Measured properties

By experiment, one obtains for LaRh3 (CeNi3 type, low-temperature form, P63/mmc, 24 atoms per cell, X-ray diffraction) a volume of the unit cell of 429 Å³. Measurements on LiSiBO4 (I-4, 14 atoms per cell, diffraction) yield a volume of the unit cell of 130 Å³. Measurements on TlBiP2Se6 (P21/c, 40 atoms per cell, 273 K, diffraction) yield a volume of the unit cell of 1050 Å³. Measurements on Ho4Ir7Ge6 (U4Re7Si6 type, Im-3m, 34 atoms per cell) yield a volume of the unit cell of 574 Å³. By experiment, one obtains for Sr2BN2Cl (Pnma, Z = 4, X-ray diffraction) a volume of the unit cell of 477 Å³. By experiment, one obtains for Ti3Ag (P4/mmm, Z = 1, diffraction) a volume of the unit cell of 69 Å³. By experiment, one obtains for PrLuSe3 (Cmcm, 20 atoms per cell, 193 K, diffraction) a volume of the unit cell of 514 Å³. Measurements on CsCuCl3 (α, P63/mmc, Z = 2, single crystal, 470 K, X-ray diffraction) yield a volume of the unit cell of 278 Å³. Measurements on BeCu (CsCl type (B2), Pm-3m, Z = 1) yield a volume of the unit cell of 20 Å³. By experiment, one obtains for PbS (Fm-3m, 8 atoms per cell, 200 K, diffraction) a volume of the unit cell of 208 Å³. Measurements on C9H12ClN (P-1, 46 atoms per cell, 173 K, diffraction) yield a volume of the unit cell of 456 Å³. Measurements on BaCrO3 (P63/mmc, 20 atoms per cell, 295 K, synchrotron powder X-ray diffraction) yield a volume of the unit cell of 262 Å³. By experiment, one obtains for Ho2O2Se (hexagonal La2O3 type, P-3m1, 5 atoms per cell) a volume of the unit cell of 85 Å³. Measurements on YCl3 (C2/m, 16 atoms per cell, diffraction) yield a volume of the unit cell of 497 Å³. By experiment, one obtains for Mg2VO4 (spinel, Fd-3m, Z = 8) a volume of the unit cell of 593 Å³. By experiment, one obtains for NaCoC5O2N8H3 (C2/c, Z = 8, 293 K, diffraction) a volume of the unit cell of 1930 Å³.